DFT results

According to r2SCAN+SOC, electrons in orthorhombic KCdF3 (space group Pnma) has a thermoelectric power at 600 K and a carrier density of 1e+18 cm⁻³ of -493 μV K⁻¹, a thermoelectric power at 600 K and a carrier density of 1e+19 cm⁻³ of -298 μV K⁻¹ and a thermoelectric power at 600 K and a carrier density of 1e+20 cm⁻³ of -123 μV K⁻¹.
According to r2SCAN+SOC, HfFe₃Zn₉ (space group C2/m) has a spin magnetisation of 0.16 T.
At the r2SCAN+rVV10 level, a substitutionally disordered alloy of CdSe₀.₇₅S₀.₂₅ (space group P6₃mc) shows a formation enthalpy of -0.74 eV atom⁻¹.
According to GGA-PBEsol, Cd2Hg2Se3Te (space group R3m) has a lowest Γ-point phonon frequency excluding acoustic modes (imaginary reported as negative) of 18.93 1/cm.
According to GGA-PBEsol, rock-salt CaO (space group Fm-3m) (+4.5% shear strain between [110] and [001]) has a lowest Γ-point phonon frequency excluding acoustic modes (imaginary reported as negative) of 270.2 1/cm.
At the r2SCAN+rVV10 level, Zr₃PoCl₇ (space group P1) shows an effective electron mass at 14° to the b* axis of 2.3 mₑ and a m_e* (14° from [001]) of 3.4 mₑ.
According to r2SCAN+DMFT at 600 K with a fixed double counting, paramagnetic, V6IrSi (space group Pm-3) has a DMFT gap in the paramagnetic phase of 0.0 eV, a DMFT mass enhancement of 1.20, a γ_DMFT per f.u. of 22.9 mJ/(mol K²), a largest instantaneous local magnetic moment along one axis from DMFT of 1.82 Bohr magnetons and a largest long-time local moment (z component, paramagnetic DMFT) of 0.18 Bohr magnetons.
According to r2SCAN meta-GGA, Cu12GeSi3 (space group P4/mmm) has an interband contribution to ε_2 at 0.5 eV of 21, an interband contribution to ε_2 at 0.75 eV of 19, an interband contribution to ε_2 at 1 eV of 26, an interband contribution to ε_2 at 1.25 eV of 27, an interband contribution to ε_2 at 1.5 eV of 23 and an interband contribution to ε_2 at 2 eV of 7.3.
At the r2SCAN+rVV10 level, zinc-blende aluminum antimonide (110) on cuprite cuprous oxide (110) shows a shortest distance across the interface of 1.80 Å and an interface dipole (ID) of 0.767 eV.
At the r2SCAN+rVV10 level, C₂₈H₂₂Cd₃O₂₀P₄ (space group P1̄) shows a Pugh's ductility index (B/G) of 2.07, a speed of longitudinal sound waves of 4.10 km/s, a transverse elastic wave velocity v_t of 2.22 km/s, an average sound velocity of 2.48 km/s, a T_Debye of 339 K and a κ_L,min of 1.0 W m-1 K-1.
At the r2SCAN+rVV10 level, C₅H₆ClNO₄S₂ (space group P2₁/c) shows a size of the Cl NMR quadrupolar coupling C_Q of 62.8 MHz and a highest Cl NQR frequency of 31.5 MHz.
At the r2SCAN meta-GGA level, Zr2Ga on β-Ga2O3(100) shows an energy per unit interface area of -2.95 J m⁻².
At the r2SCAN+rVV10 level, Cs₂Pr₂PaS₆ (space group C2/m) shows a Pa–S nearest-neighbor distance of 2.74 Å, a Pr–S nearest-neighbor distance of 2.87 Å and a Cs–S nearest-neighbor distance of 3.51 Å.
According to r2SCAN meta-GGA, TiCo₆Sn₆ (space group P6/mmm) has an elastic constant C11 of 207 GPa, an elastic constant C12 of 96.9 GPa, an elastic constant C13 of 71.0 GPa, an elastic constant C33 of 289 GPa and an elastic constant C44 of 66.3 GPa.
According to r2SCAN+rVV10 with HSE06 band edges, a hexagonal aluminum nitride (101̄0)/orthorhombic SrSi₆N₈ (100) junction has a valence band offset ΔE_v (positive if lower in SrSi₆N₈) of -1.25 eV and a conduction band offset ΔE_c (positive if lower in SrSi₆N₈) of -0.0431 eV.
At the GGA-PBEsol level, manganese gallium nitride (Mn₃GaN) (space group P4/mmm) (remark: not the ground state) shows a magnetic moment per atom of 0.00 μ_B/atom.
According to r2SCAN meta-GGA, BaSrYVO₆ (space group I4̄) (cell parameters taken from BaSrYTaO₆) has a calculated E_g^dir of 1.755 eV.
According to r2SCAN+rVV10 with HSE06 band edges, a cubic barium fluoride (110)/cubic indium phosphide (110) junction has a valence band offset ΔE_v (positive if lower in InP) of -5.31 eV and a conduction band offset ΔE_c (positive if lower in InP) of 2.14 eV.
According to HSE06 hybrid DFT, Si₂MoVN₄ (space group P3m1) has a volume per atom of 10.8 Å3/atom.
According to r2SCAN+rVV10 with HSE06 band edges, a missing S atom (v_S) in ordered CuInTe₁.₅S₀.₅ (space group C2) has an unpaired electron count at charge 0 of 0.00 and an unpaired electron count at charge -1 of 1.
According to rev-vdW-DF2, B1 calcium selenide has a B_0 of 51 GPa. In the lab, it shows a bulk modulus of 49 GPa (rock-salt).
At the r2SCAN meta-GGA level, Nd₃BiO₄Cl₄ (space group Pmm2) shows an energy separation between the two highest valence bands of 0.28 eV.
At the r2SCAN meta-GGA level, SrPtGe₂ (space group R3̄m) shows a CIE L* of 71, an a* value of 3, a b* value of 7 and a CIELAB chroma of 8.
At the DFT-LDA level, PbSTe (space group P6₃mc) shows a volume per atom of 25.9 Å3/atom.
According to r2SCAN meta-GGA, AcNiGe₂Si (space group I4mm) has a r2SCAN resistivity of a square wire of width 8 nm at 300 K of 24.1 μΩ-cm.
According to r2SCAN meta-GGA, a Li₃HoSb₂(011̄1) slab (space group P3̄m1) (top layer Li, then Li and Sb and, on the other side, top layer Li, then Sb) has a mean specific surface energy of 0.64 J m⁻² and a directionally averaged mean tensile surface stress f of 0.6 N/m.
At the r2SCAN meta-GGA level, Nd₃AgSiS₇ (space group P6₃) shows a number of 4d electrons per silver atom in filled states of 9.8, an occupied Ag 4d band centre relative to the VBM of -3.77 eV, a number of 5d electrons per neodymium atom in filled states of 1.8, a number of 3p electrons per silicon atom in filled states of 2.2, a number of 3p electrons per sulfur atom in filled states of 4.7 and an occupied S 3p band centre relative to the VBM of -2.30 eV.
According to r2SCAN meta-GGA, AgSi₂BO₆ (space group C2/c) (at T = 600 K) has a 50% quantile of the κ_L-weighted phonon frequency distribution of 203 1/cm and a 90% quantile of the κ_L-weighted phonon frequency distribution of 636 1/cm.
According to HSE06 hybrid DFT, LiIn₂AsTe₂ (space group I4̄m2) has a calculated band gap of 1.35 eV.
According to r2SCAN meta-GGA, Mg₄Au₃Pb (space group R3̄m) has a formation enthalpy of -0.44 eV atom⁻¹.
According to r2SCAN meta-GGA, A15 Nb₃Ga (space group Pm3̄n) (remark: In frozen waves, with the same functional and other k-points, the mode nearest to the one at 73i cm⁻¹ lies at 54i, so that frequency is doubtful) has a B of 171 GPa. Experimentally, it has a bulk modulus of 198 GPa (powder).
At the GFN1-xTB (tight binding) level, In₆P₄SbAs (space group C222) shows a B_0 of 61 GPa.